Calculated properties

Within PET-MAD-S 1.6+D3(BJ) (machine-learned potential), BiSe₂S₃F (space group P1) (remark: without LO-TO splitting) is found to have a top optical phonon of 461 cm-1.

ZnAg₂ (space group I4/mmm) was studied in HSE06 hybrid DFT (remark: without LO-TO splitting), where its top optical phonon equals 158 cm-1.

ScGd₃O₆ (space group R3̄) was studied in DFT (PBEsol) (remark: without LO-TO splitting), where its top optical phonon equals 607 cm-1.

Within r2SCAN+U, MnAs2O4 (space group P42/mbc) (remark: without LO-TO splitting) is found to have a top optical phonon of 820 cm-1.

Within SevenNet-0 (machine-learned potential), Rh₂LaCa (space group Fm3̄m) (remark: without LO-TO splitting) is found to have a top optical phonon of 184 cm-1.

PtTiS₄ (space group P3̄m1) was studied in rVV10 (remark: without LO-TO splitting), where its top optical phonon equals 337 cm-1.

Experimentally, InN (F-43m) has a highest zone-centre phonon of 457 cm⁻¹ (film, Raman scattering). wurtzite InN (space group P63mc) was studied in SCAN (remark: without LO-TO splitting), where its top optical phonon equals 572 cm-1.

YLuO3 (space group R32) was studied in PET-OMat-S (machine-learned potential) (remark: without LO-TO splitting), where its top optical phonon equals 580 cm-1.